First-principles data

1. TaSiAs (P4/nmm): r²SCAN, harmonic ratio of the lowest phonon gap's upper edge to its lower (1 if there is no gap) by r2SCAN 1.04, zero-point energy by r2SCAN 42.8 meV per atom, vibrational entropy at 298 K by r2SCAN 78.6 J/(mol K)
2. ZrMo2O8 (C2/m): r²SCAN+rVV10, harmonic ratio of the lowest phonon gap's upper edge to its lower (1 if there is no gap) by r2SCAN 1.63, zero-point energy by r2SCAN 71.6 meV per atom, vibrational entropy at 298 K by r2SCAN 234 J/(mol K); vs lab value: ZrMo2O8 (cubic, Pa-3): standard entropy = 254.3 J/(mol K) (298.15 K, small chemical and phase impurities present)
3. SnSiO3 (P2/c): r²SCAN, harmonic ratio of the lowest phonon gap's upper edge to its lower (1 if there is no gap) by r2SCAN 1.07, zero-point energy by r2SCAN 79.9 meV per atom, vibrational entropy at 298 K by r2SCAN 101.0 J/(mol K)
4. Al7C3N3 (P6_3mc): r²SCAN, harmonic ratio of the lowest phonon gap's upper edge to its lower (1 if there is no gap) by r2SCAN 1, zero-point energy by r2SCAN 91.1 meV per atom, vibrational entropy at 298 K by r2SCAN 151 J/(mol K)
5. magnesium aluminate (MgAl2O4) (I-42m): r²SCAN, harmonic ratio of the lowest phonon gap's upper edge to its lower (1 if there is no gap) by r2SCAN 1, zero-point energy by r2SCAN 88.1 meV per atom, vibrational entropy at 298 K by r2SCAN 92.4 J/(mol K); vs lab value: MgAl2O4 (spinel, Fd-3m): standard entropy = 80.63 J/(mol K) (298 K, calorimetry)
6. RuZr2 (P4/mmm): r²SCAN, harmonic ratio of the lowest phonon gap's upper edge to its lower (1 if there is no gap) by r2SCAN 1, zero-point energy by r2SCAN 29.2 meV per atom, vibrational entropy at 298 K by r2SCAN 100.8 J/(mol K)
7. Al2SiTe (I-42d): r²SCAN, harmonic ratio of the lowest phonon gap's upper edge to its lower (1 if there is no gap) by r2SCAN 1.04, zero-point energy by r2SCAN 43.3 meV per atom, vibrational entropy at 298 K by r2SCAN 114.0 J/(mol K)
8. WSn4O11 (P-1): r²SCAN, harmonic ratio of the lowest phonon gap's upper edge to its lower (1 if there is no gap) by r2SCAN 1.01, zero-point energy by r2SCAN 73.1 meV per atom, vibrational entropy at 298 K by r2SCAN 282 J/(mol K)
9. Ta4BS5 (C2/m): r²SCAN+rVV10, harmonic ratio of the lowest phonon gap's upper edge to its lower (1 if there is no gap) by r2SCAN 1.06, zero-point energy by r2SCAN 49.7 meV per atom, vibrational entropy at 298 K by r2SCAN 260 J/(mol K)
10. Ho4As3S (I4/mmm): r²SCAN, harmonic ratio of the lowest phonon gap's upper edge to its lower (1 if there is no gap) by r2SCAN 1.13, zero-point energy by r2SCAN 27.6 meV per atom, vibrational entropy at 298 K by r2SCAN 289.6 J/(mol K)
11. CdBaSiS4 (Ama2): r²SCAN+rVV10, harmonic ratio of the lowest phonon gap's upper edge to its lower (1 if there is no gap) by r2SCAN 1.11, zero-point energy by r2SCAN 40.9 meV per atom, vibrational entropy at 298 K by r2SCAN 222.6 J/(mol K)
12. LiRuIn2 (Fm-3m): r²SCAN+rVV10, harmonic ratio of the lowest phonon gap's upper edge to its lower (1 if there is no gap) by r2SCAN 1.97, zero-point energy by r2SCAN 33.2 meV per atom, vibrational entropy at 298 K by r2SCAN 136.0 J/(mol K)
13. VTi2C3 (P-3m1): r²SCAN, harmonic ratio of the lowest phonon gap's upper edge to its lower (1 if there is no gap) by r2SCAN 1.16, zero-point energy by r2SCAN 82.6 meV per atom, vibrational entropy at 298 K by r2SCAN 78.0 J/(mol K)
14. Ti2NbB6 (P6/mmm): r²SCAN, harmonic ratio of the lowest phonon gap's upper edge to its lower (1 if there is no gap) by r2SCAN 1.31, zero-point energy by r2SCAN 98.8 meV per atom, vibrational entropy at 298 K by r2SCAN 92.7 J/(mol K)
15. Cd2Li2O3 (R-3m): r²SCAN, harmonic ratio of the lowest phonon gap's upper edge to its lower (1 if there is no gap) by r2SCAN 1, zero-point energy by r2SCAN 57.9 meV per atom, vibrational entropy at 298 K by r2SCAN 149.1 J/(mol K)
16. Ni2B (I4/mcm): r²SCAN, harmonic ratio of the lowest phonon gap's upper edge to its lower (1 if there is no gap) by r2SCAN 1.1, zero-point energy by r2SCAN 56.9 meV per atom, vibrational entropy at 298 K by r2SCAN 61.5 J/(mol K), harmonic heat capacity per volume at 298 K by r2SCAN 3.99 MJ/(m³·K); vs lab value: standard entropy = 66.3 J/(mol K) (tetragonal, 298 K)
17. sulvanite-type copper vanadium telluride (Cu3VTe4): r²SCAN, harmonic ratio of the lowest phonon gap's upper edge to its lower (1 if there is no gap) by r2SCAN 1.56, zero-point energy by r2SCAN 27.1 meV per atom, vibrational entropy at 298 K by r2SCAN 306.4 J/(mol K)
18. Ga2Mn (P4/mmm): r²SCAN, harmonic ratio of the lowest phonon gap's upper edge to its lower (1 if there is no gap) by r2SCAN 1, zero-point energy by r2SCAN 28.7 meV per atom, vibrational entropy at 298 K by r2SCAN 103.8 J/(mol K)
19. B2 sodium fluoride (NaF): r²SCAN, harmonic ratio of the lowest phonon gap's upper edge to its lower (1 if there is no gap) by r2SCAN 1, zero-point energy by r2SCAN 39.0 meV per atom, vibrational entropy at 298 K by r2SCAN 56.2 J/(mol K); vs lab value: NaF (Fm-3m): standard entropy = 51.46 J/(mol K) (298.15 K)
20. pyrochlore gadolinium hafnate (Gd2Hf2O7): harmonic phonons (r²SCAN, with PBEsol's Born charges) ratio of the lowest phonon gap's upper edge to its lower (1 if there is no gap) by r2SCAN 1.1, zero-point energy by r2SCAN 58.6 meV per atom, vibrational entropy at 298 K by r2SCAN 263 J/(mol K), harmonic heat capacity at 298 K by r2SCAN 220 J/(mol K); vs lab value: heat capacity = 224.2 J/(mol K) (298.15 K, adiabatic calorimetry)
21. moganite (silica) (SiO2), element: O: r²SCAN, harmonic ratio of the lowest phonon gap's upper edge to its lower (1 if there is no gap) by r2SCAN 1.27, zero-point energy by r2SCAN 105.5 meV per atom, vibrational entropy at 298 K by r2SCAN 41.4 J/(mol K), mean frequency of O's vibrations by r2SCAN 546 cm⁻¹, mean force constant of O by r2SCAN 418 N/m, root-mean-square displacement of O along one axis at 0 K by r2SCAN 0.0602 Å; vs lab value: SiO2 (β): standard entropy = 10.06 cal/(mol K) (298 K)
22. Li2CuVSe2S2 (Cmm2): r²SCAN, harmonic ratio of the lowest phonon gap's upper edge to its lower (1 if there is no gap) by r2SCAN 1.12, zero-point energy by r2SCAN 43.0 meV per atom, vibrational entropy at 298 K by r2SCAN 237.6 J/(mol K)
23. ordered In0.5Al0.5Bi (I-42d): r²SCAN+rVV10, harmonic ratio of the lowest phonon gap's upper edge to its lower (1 if there is no gap) by r2SCAN 1.28, zero-point energy by r2SCAN 24.5 meV per atom, vibrational entropy at 298 K by r2SCAN 88.4 J/(mol K)
24. magnesium ditelluride (MgTe2) (Pnnm), element: Te: r²SCAN+rVV10, harmonic ratio of the lowest phonon gap's upper edge to its lower (1 if there is no gap) by r2SCAN 1.55, zero-point energy by r2SCAN 24.6 meV per atom, vibrational entropy at 298 K by r2SCAN 122.4 J/(mol K), mean frequency of Te's vibrations by r2SCAN 99 cm⁻¹, mean force constant of Te by r2SCAN 94 N/m, root-mean-square displacement of Te along one axis at 0 K by r2SCAN 0.0421 Å
25. Ba2SnS4 (P21/c): r²SCAN, harmonic ratio of the lowest phonon gap's upper edge to its lower (1 if there is no gap) by r2SCAN 1.06, zero-point energy by r2SCAN 29.8 meV per atom, vibrational entropy at 298 K by r2SCAN 265.3 J/(mol K)
26. SrCaMg (P4/nmm): r²SCAN+rVV10, harmonic ratio of the lowest phonon gap's upper edge to its lower (1 if there is no gap) by r2SCAN 1, zero-point energy by r2SCAN 21.4 meV per atom, vibrational entropy at 298 K by r2SCAN 127.2 J/(mol K)
27. AlPtSc (P-62m): r²SCAN, harmonic ratio of the lowest phonon gap's upper edge to its lower (1 if there is no gap) by r2SCAN 1.29, zero-point energy by r2SCAN 33.4 meV per atom, vibrational entropy at 298 K by r2SCAN 98.4 J/(mol K)
28. hexagonal RuHfP: r²SCAN, harmonic ratio of the lowest phonon gap's upper edge to its lower (1 if there is no gap) by r2SCAN 1.05, zero-point energy by r2SCAN 37.7 meV per atom, vibrational entropy at 298 K by r2SCAN 91.2 J/(mol K)
29. AgLuTe2 (P3m1): r²SCAN, harmonic ratio of the lowest phonon gap's upper edge to its lower (1 if there is no gap) by r2SCAN 1, zero-point energy by r2SCAN 16.8 meV per atom, vibrational entropy at 298 K by r2SCAN 196.8 J/(mol K)
30. ZnAg2SiO4 (Pc), element: Ag: r²SCAN, harmonic ratio of the lowest phonon gap's upper edge to its lower (1 if there is no gap) by r2SCAN 1.02, zero-point energy by r2SCAN 64.1 meV per atom, vibrational entropy at 298 K by r2SCAN 212.8 J/(mol K), mean frequency of Ag's vibrations by r2SCAN 75 cm⁻¹, mean force constant of Ag by r2SCAN 51 N/m
31. Ti3VC4 (Cmmm): r²SCAN, harmonic ratio of the lowest phonon gap's upper edge to its lower (1 if there is no gap) by r2SCAN 1.07, zero-point energy by r2SCAN 82.4 meV per atom, vibrational entropy at 298 K by r2SCAN 104.8 J/(mol K)
32. AgCuCa2 (Amm2): r²SCAN, harmonic ratio of the lowest phonon gap's upper edge to its lower (1 if there is no gap) by r2SCAN 1, zero-point energy by r2SCAN 22.3 meV per atom, vibrational entropy at 298 K by r2SCAN 163.2 J/(mol K)